Eu2Si5N8 (Pmn21, 30 atoms per cell, powder X-ray diffraction) by measurement -> unit cell volume 363.8 Å³, or 12.13 Å³ per atom
KReO4 (I41, Z = 4, diffraction) by measurement -> unit cell volume 404.2 Å³, or 16.84 Å³ per atom